DFT results

formula	space group	case	functional	result
rutile stannic oxide	-	Cu_i, in the growth that favours it most	r2SCAN with HSE06 band edges	defect formation energy ΔH_D,q (q = +3, E_F = E_V) -2.53 eV; defect formation energy ΔH_D,q (q = +2, E_F = E_V) -2.23 eV; defect formation energy ΔH_D,q (q = 0, E_F = E_V) 2.77 eV
Y2NiPdC	P4/mmm	-	r2SCAN	V_zz at the C nucleus -2.23 ×10²¹ V/m²; EFG asymmetry parameter η at the C site 0.00
Sn0.125Si0.875/Ge0.28125Si0.71875 interface on a (001) Si substrate	-	-	HSE06 + SOC	conduction band offset of Ge0.28125Si0.71875 with respect to Sn0.125Si0.875 0.122 eV; valence band offset of Sn0.125Si0.875 with respect to Ge0.28125Si0.71875 0.193 eV; theoretical band gap of Sn0.125Si0.875 0.600 eV; theoretical band gap of Ge0.28125Si0.71875 0.915 eV
Cd2MgHg2ZnS6	Cm	-3% biaxial strain in the (001) plane, other dimensions held	PBEsol	lowest zone-center optical phonon frequency (negative if imaginary) 14.06 cm-1
Ag2Ni15La2	R-3m	-	r2SCAN	E_f -0.1 eV per atom
BaSrYNbO6	P-1	holes	r2SCAN + SOC	(PF/τ)_max (300 K) 24 ×10¹⁰ W/(m K² s); (PF/τ)_max (600 K) 30 ×10¹⁰ W/(m K² s); (PF/τ)_max (900 K) 33 ×10¹⁰ W/(m K² s)
Al3IrMg3Si2	P-62m	-	r2SCAN	average Bader volume per Mg atom 6.0 Å³; average Bader volume per Ir atom 39.7 Å³; average Bader volume per Al atom 8.4 Å³; average Bader volume per Si atom 35.0 Å³
NiRhLa2B2N2	P-4m2	-	HSE06	C33 299.7 GPa; C44 74.44 GPa; Poisson's ratio ν_H in the Hill approximation 0.291; aggregate compressional wave velocity V_P 6.047 km s⁻¹; S-wave velocity of the polycrystalline material 3.280 km s⁻¹; θ_D from elastic constants 459.6 K
SrAgAlGe2	I-4m2	-	r2SCAN	reflectance at a wavelength of 450 nm 56 %; reflectance at a wavelength of 550 nm 48 %; reflectance at a wavelength of 633 nm 45 %; reflectance at a wavelength of 650 nm 45 %
orthorhombic RbO(011) covered by orthorhombic KO(111)	-	-	r2SCAN+rVV10	separation work 0.372 J/m^2; smallest cross-interface atomic separation 2.58 angstrom; interfacial dipole -0.00803 eV
Ga2Au8Mn	C2/m	-	r2SCAN	absolute local spin moment on Mn including SOC 4.31 μ_B
LiAuCa	Imm2	at 1.5 GPa	r2SCAN+SOC	volume per atom 21 Å³ per atom
CaZn3Al4	P4/mmm	-	r2SCAN	E_f -0.2 eV per atom
C16H16S2	P21/c	-	r2SCAN+rVV10	hole effective mass perpendicular to the bc plane 1.9 m_e; effective hole mass along the crystallographic c axis 4.4 m_e; m_h* along b 7.9 m_e
NpFe2Li2O6	C2/m	-	r2SCAN+U	energy above the hull (EAH) 188 meV per atom; D_calc 6.15 g cm⁻³
LuBa2H3O2	Cccm	-	an estimate of Ce³⁺'s light (PBEsol ΔSCF and a learned potential's force constants, scaled to measurement)	estimated Ce³⁺ 5d→4f emission energy 1.92 eV